formula	symmetry	case	experimental value	functional	remark	result
Ni-Ag-In compound NiAgIn4	P4/mbm	2 + 2 superlattice	-	PBEsol	-	mean atomic volume 19.8 A^3/atom
2H beta-GaSe	-	-	GaSe (P-6m2): thermal conductivity 2 W/(m K) (single crystal, along c, 300 K, read from curves of Guseinov & Rasulov 1966)	r²SCAN+D3(BJ)	doubtful	c-axis phonon thermal conductivity κ_ph at T = 300 K 1.313 W m-1 K-1